Simulation summary

When BInPSb [P3m1, No. 156] is calculated with DFT-PBEsol (remark: without LO-TO splitting), the highest zone-center phonon frequency is 813 cm⁻¹.
When SrLuS2 (strontium lutetium sulfide) [R-3m, No. 166] is calculated with DFT (r2SCAN), the volume is 22.7 Å³ per atom.
We ran DFT (r2SCAN) on BrSb2SiY4 [Pmmm, No. 47] and found that its net magnetic moment is 0.00 μB per atom.
We ran r2SCAN+U on La2NiCoO6 [P21/c] and found that its largest atomic moment is 1.54 μB, its magnetisation is 0.30 T and its lead of parallel spins over the best other order is 48 meV per magnetic atom.
When rock salt barium selenide [Fm-3m, No. 225] (+2% biaxial strain in the (001) plane) is calculated with DFT-PBE, the volume is 39.1 Å³ per atom. Measurements on unstrained BaSe (Fm-3m) find a volume of 35.94 Å³/atom (diffraction).
We ran GFN1-xTB (tight binding) on zinc blende Sn0.5Ge0.5 (-0.8% biaxial strain in the (001) plane) and found that its volume is 28.1 Å³ per atom.
We ran DFT-PBEsol on AlB2-type VB2 [P6/mmm] and found that its lattice constant a is 2.983 Å, its lattice constant c is 2.989 Å, its density is 5.232 g/cm³ and its mean distance to the nearest neighbour is 1.908 Å. As measured, it has a = 2.998, c = 3.056 Å (C32, V-rich) and a density of 5.1 g/cm³ (hexagonal, X-ray).
When CGe3Hf5 [P63/mcm, No. 193] is calculated with PBEsol, Reuss's bound at 300 K, the Reuss bulk modulus at 300 K by PBEsol is 149.9 GPa.
We ran DFT (r2SCAN) on intermetallic Ti4Ga [I4/m, No. 87] (remark: the magnetic order is undecided) and found that its largest atomic moment is 0.53 μB, its magnetisation is 0.00 T, its size of the spin polarisation at Fermi level is 0.0 % and its lead of parallel spins over the best other order is -1 meV per magnetic atom.
We ran DFT (r2SCAN) on intermetallic UAu4Zn2 [I4/mmm, No. 139] and found that its density is 14.87 g/cm³, its energy above competing phases is -43 meV/atom, its cohesive energy is 3.54 eV/atom and its states at Fermi level is 0.49 per eV per atom.
When AlB2N3 [Imm2, No. 44] is calculated with DFT-PBEsol, the mean electron effective mass is 0.40 electron masses.
When Cu3SeTe2 [Pmmn, No. 59] is calculated with r2SCAN+rVV10, the density is 6.83 g/cm³, the energy above competing phases is 13 meV/atom, the cohesive energy is 3.45 eV/atom and the states at Fermi level is 0.33 per eV per atom.
When ordered Hf0.5Zr0.5O2 [Pm, No. 6] is calculated with DFT (r2SCAN) (remark: without LO-TO splitting), the highest zone-center phonon frequency is 675 cm⁻¹.
We ran DFT (r2SCAN) on CaZn2Sb2 [P-3m1] (+2% biaxial strain in the (0001) plane) and found that its volume is 26.2 Å³ per atom. Experiment gives unstrained CaZn2Sb2 (P-3m1) a volume of 25.50 Å³/atom (diffraction).
When CsCu2F7 [I4/mmm] is calculated with DFT (r2SCAN), the computed band gap is 1.53 eV.
We ran DFT-PBEsol on intermetallic BaMg4 [I4/mmm, No. 139] and found that its formation energy is 0.02 eV per atom.
We ran DFT (r2SCAN) on NdRu2Si2 [I4/mmm] and found that its bulk modulus is 142 GPa.
We ran DFT-PBE on TiP2 [P6/mmm] and found that its density of states within about 0.2 eV of the Fermi level is 0.780 states/eV per atom and its mean Fermi velocity is 5.154 10⁵ m/s.
We ran DFT (r2SCAN) on a (10-10)-cut slab of ordered W0.5Mo0.5Ge (about 8 Å thick, with P for the outermost Ge) and found that its work function is 4.71 eV.
When cubic potassium antimonide is calculated with DFT-PBEsol, the lowest optical phonon at the zone centre (negative if imaginary) is 63.80 cm⁻¹.
When manganese metavanadate (MnV2O6) [P21/c, No. 14] is calculated with r2SCAN+U, the net magnetic moment is 0.56 μB per atom.
When tetragonal calcium tungsten oxide (temperature: 300) is calculated with self-consistent phonons (a learned potential corrected by r2SCAN, on DFT's structure as the potential relaxed it when warm), the lowest static frequency in the superlattice at 300 K by SCPH in a potential corrected to r2SCAN is 53 cm⁻¹, the static frequency of the softest mode that doubles the cell at 300 K by SCPH in a potential corrected to r2SCAN is 53 cm⁻¹, the static frequency of the lowest optical mode at Γ at 300 K by SCPH in a potential corrected to r2SCAN is 86 cm⁻¹, the anharmonicity σ at 300 K by SCPH in a potential corrected to r2SCAN is 0.19, the volume at 300 K by SCPH in a potential corrected to r2SCAN is 13.17 Å³ per atom and the vibrational free energy at 300 K by SCPH in a potential corrected to r2SCAN is 40.0 meV per atom. In the lab, it shows a volume of 13.02 Å³/atom (298 K, diffraction).
When B19 IrMo [Pmma, No. 51] is calculated with DFT (LDA), the volume is 14.2 Å³ per atom. Experimentally, it has a volume of 14.64 Å³/atom (diffraction).
We ran DFT (r2SCAN) on intermetallic GdGaAl [P-6m2, No. 187] and found that its volume is 21.8 Å³ per atom.
We ran DFT-PBE on AsLi8Si [P-3m1, No. 164] and found that its density is 1.67 g/cm³, its energy above competing phases is 10 meV/atom, its cohesive energy is 2.43 eV/atom and its states at Fermi level is 0.17 per eV per atom.
When LaIrSi3 (lanthanum iridium silicide) [I4mm, No. 107] is calculated with AM05, the density of states within about 0.2 eV of the Fermi level is 0.322 states/eV per atom.
We ran revPBE on a (110) slab of beta-nickel monoaluminide (6.1 Å film) (remark: doubtful: it includes the strain energy of another functional's geometry) and found that its surface energy is 1.46 J/m².
We ran PBE+U on Mn2VO5 (manganese vanadium oxide) [C2/c, No. 15] (remark: the magnetic order is undecided) and found that its largest atomic moment is 4.14 μB, its magnetisation is 0.00 T and its lead of parallel spins over the best other order is -1 meV per magnetic atom.
We ran r2SCAN+rVV10 on uranium pentoxide (U2O5) [Pbam, No. 55] and found that its density is 8.30 g/cm³ and its cohesive energy is 7.26 eV/atom. Experimentally, U2O5 (orthorhombic, Pnma) has a density of 8.351 g/cm³.
When Mn2FeSi (manganese iron silicide) [P4/nmm, No. 129] is calculated with DFT (r2SCAN), the density is 6.76 g/cm³, the cohesive energy is 4.20 eV/atom and the states at Fermi level is 0.46 per eV per atom.
We ran DFT (r2SCAN) on Li2AlSi3 (lithium aluminum silicide) [P-4m2, No. 115] and found that its formation energy is -0.04 eV per atom.
When hafnium diphosphide (HfP2) [Pnma, No. 62] is calculated with DFT (r2SCAN), the share of sunlight that a flat surface absorbs is 51 %, the plasmonic quality −ε1/ε2 at 450 nm is 0.00, the reflectance at 450 nm is 50 % and the contrast of the reflectance between polarisations at 450 nm is 2 points.